First-principles data

When CLa8S3Se4 in #166 is calculated with r2SCAN+rVV10 (remark: metallic, and in good metals electrons carry most of the heat), the Pugh's ratio B/G is 1.82, the vl is 4.79 km/s, the vt is 2.70 km/s, the Debye sound velocity vD is 3.00 km/s, the Debye temp. is 300 K and the lower limit of lattice thermal conductivity is 0.64 W/mK.
When CoLa2Sr in #166 is calculated with r²SCAN (remark: metallic, and in good metals electrons carry most of the heat), the Pugh's ratio B/G is 3.09, the vl is 2.57 km/s, the vt is 1.22 km/s, the Debye sound velocity vD is 1.38 km/s, the Debye temp. is 123 K and the lower limit of lattice thermal conductivity is 0.25 W/mK.
When Ni9SbSi2 in #123 is calculated with r²SCAN (remark: metallic, and in good metals electrons carry most of the heat), the Pugh's ratio B/G is 2.15, the vl is 6.36 km/s, the vt is 3.40 km/s, the Debye sound velocity vD is 3.80 km/s, the Debye temp. is 507 K and the lower limit of lattice thermal conductivity is 1.5 W/mK.
We ran r2SCAN+U on Ca2MnGeO6 in P21/c and found that its Pugh's ratio B/G is 1.73, its vl is 8.41 km/s, its vt is 4.80 km/s, its Debye sound velocity vD is 5.34 km/s, its Debye temp. is 729 K and its lower limit of lattice thermal conductivity is 2.1 W/mK.
We ran r²SCAN on AgCu2Zn6 in #12 (remark: metallic, and in good metals electrons carry most of the heat) and found that its Pugh's ratio B/G is 2.94, its vl is 4.38 km/s, its vt is 2.12 km/s, its Debye sound velocity vD is 2.38 km/s, its Debye temp. is 297 K and its lower limit of lattice thermal conductivity is 0.84 W/mK.
When CaIrRhSi2 in #119 is calculated with r²SCAN (remark: metallic, and in good metals electrons carry most of the heat), the Pugh's ratio B/G is 1.53, the vl is 5.82 km/s, the vt is 3.44 km/s, the Debye sound velocity vD is 3.81 km/s, the Debye temp. is 445 K and the lower limit of lattice thermal conductivity is 1.1 W/mK.
We ran r²SCAN on Cu6ScZr in #25 (remark: metallic, and in good metals electrons carry most of the heat) and found that its Pugh's ratio B/G is 3.33, its vl is 4.91 km/s, its vt is 2.27 km/s, its Debye sound velocity vD is 2.56 km/s, its Debye temp. is 316 K and its lower limit of lattice thermal conductivity is 0.90 W/mK.
We ran r²SCAN on InMgZn4 in #216 (remark: metallic, and in good metals electrons carry most of the heat) and found that its Pugh's ratio B/G is 12.4, its vl is 3.42 km/s, its vt is 0.92 km/s, its Debye sound velocity vD is 1.05 km/s, its Debye temp. is 122 K and its lower limit of lattice thermal conductivity is 0.44 W/mK.
Experiment gives Cu3SbSe4 (I-42m) a longitudinal speed of sound of 3 km/s (298 K, ultrasound), a transverse speed of sound of 1.8 km/s (298 K, ultrasound), a mean speed of sound of 2.256 km/s (polycrystal, 96.6% dense, 295 K, from measured longitudinal and transverse sound velocities) and a Debye temperature of 238 K (polycrystal, 96.6% dense, from elastic constants, from sound velocities measured at room temperature). We ran r²SCAN on famatinite-type Cu3SbSe4 and found that its Pugh's ratio B/G is 2.76, its vl is 4.10 km/s, its vt is 2.03 km/s, its Debye sound velocity vD is 2.28 km/s, its Debye temp. is 240 K and its lower limit of lattice thermal conductivity is 0.57 W/mK.
We ran r²SCAN on AlSn2Zr6 in #189 (remark: metallic, and in good metals electrons carry most of the heat) and found that its Pugh's ratio B/G is 1.87, its vl is 5.32 km/s, its vt is 2.98 km/s, its Debye sound velocity vD is 3.31 km/s, its Debye temp. is 349 K and its lower limit of lattice thermal conductivity is 0.79 W/mK.
When Bi3Pd2Sr3 in #63 is calculated with r2SCAN+rVV10 (remark: metallic, and in good metals electrons carry most of the heat), the Pugh's ratio B/G is 1.87, the vl is 3.35 km/s, the vt is 1.87 km/s, the Debye sound velocity vD is 2.09 km/s, the Debye temp. is 203 K and the lower limit of lattice thermal conductivity is 0.42 W/mK.
We ran r²SCAN on K4SnO4 in P-1 and found that its Pugh's ratio B/G is 2.46, its vl is 4.36 km/s, its vt is 2.24 km/s, its Debye sound velocity vD is 2.51 km/s, its Debye temp. is 275 K and its lower limit of lattice thermal conductivity is 0.67 W/mK.
We ran r²SCAN on AlLa2Rh4Si3 in #115 (remark: metallic, and in good metals electrons carry most of the heat) and found that its Pugh's ratio B/G is 3.16, its vl is 5.25 km/s, its vt is 2.48 km/s, its Debye sound velocity vD is 2.79 km/s, its Debye temp. is 318 K and its lower limit of lattice thermal conductivity is 0.83 W/mK.
We ran r²SCAN on Nb2PdRuSn2 in #122 and found that its Pugh's ratio B/G is 2.48, its vl is 5.30 km/s, its vt is 2.72 km/s, its Debye sound velocity vD is 3.04 km/s, its Debye temp. is 335 K and its lower limit of lattice thermal conductivity is 0.82 W/mK.
When CLaN2O2Y in #156 is calculated with r²SCAN, the Pugh's ratio B/G is 5.21, the vl is 5.58 km/s, the vt is 2.18 km/s, the Debye sound velocity vD is 2.47 km/s, the Debye temp. is 297 K and the lower limit of lattice thermal conductivity is 0.90 W/mK.
When BaHfSe3 in #2 is calculated with r2SCAN+rVV10, the Pugh's ratio B/G is 2.64, the vl is 3.01 km/s, the vt is 1.51 km/s, the Debye sound velocity vD is 1.69 km/s, the Debye temp. is 165 K and the lower limit of lattice thermal conductivity is 0.36 W/mK.
When GaHf2Ni9 in #123 is calculated with r²SCAN (remark: metallic, and in good metals electrons carry most of the heat), the Pugh's ratio B/G is 2.14, the vl is 5.45 km/s, the vt is 2.93 km/s, the Debye sound velocity vD is 3.27 km/s, the Debye temp. is 424 K and the lower limit of lattice thermal conductivity is 1.2 W/mK.
We ran r2SCAN+rVV10 on C11H11ClN2Sn in #2 and found that its Pugh's ratio B/G is 2.40, its vl is 3.00 km/s, its vt is 1.55 km/s, its Debye sound velocity vD is 1.74 km/s, its Debye temp. is 235 K and its lower limit of lattice thermal conductivity is 0.70 W/mK.
We ran r2SCAN+rVV10 on La2PtAs2 in P63/mmc (remark: metallic, and in good metals electrons carry most of the heat) and found that its Pugh's ratio B/G is 2.25, its vl is 4.28 km/s, its vt is 2.26 km/s, its Debye sound velocity vD is 2.53 km/s, its Debye temp. is 257 K and its lower limit of lattice thermal conductivity is 0.57 W/mK.
We ran r2SCAN+rVV10 on C16H12O in P-1 and found that its Pugh's ratio B/G is 2.14, its vl is 3.65 km/s, its vt is 1.96 km/s, its Debye sound velocity vD is 2.18 km/s, its Debye temp. is 311 K and its lower limit of lattice thermal conductivity is 0.96 W/mK.
We ran r2SCAN+U on CrO7RbV2 in #13 and found that its Pugh's ratio B/G is 1.61, its vl is 5.51 km/s, its vt is 3.21 km/s, its Debye sound velocity vD is 3.56 km/s, its Debye temp. is 457 K and its lower limit of lattice thermal conductivity is 1.2 W/mK.
When B3C4La4 in #10 is calculated with r²SCAN (remark: metallic, and in good metals electrons carry most of the heat), the Pugh's ratio B/G is 2.33, the vl is 5.10 km/s, the vt is 2.67 km/s, the Debye sound velocity vD is 2.98 km/s, the Debye temp. is 345 K and the lower limit of lattice thermal conductivity is 0.87 W/mK.
We ran r²SCAN on Cr3MnPt12 in #123 (remark: metallic, and in good metals electrons carry most of the heat) and found that its Pugh's ratio B/G is 2.52, its vl is 4.48 km/s, its vt is 2.28 km/s, its Debye sound velocity vD is 2.56 km/s, its Debye temp. is 310 K and its lower limit of lattice thermal conductivity is 0.83 W/mK.
When AuGa2Mg5 in #55 is calculated with r²SCAN (remark: metallic, and in good metals electrons carry most of the heat), the Pugh's ratio B/G is 2.34, the vl is 4.16 km/s, the vt is 2.17 km/s, the Debye sound velocity vD is 2.43 km/s, the Debye temp. is 270 K and the lower limit of lattice thermal conductivity is 0.66 W/mK.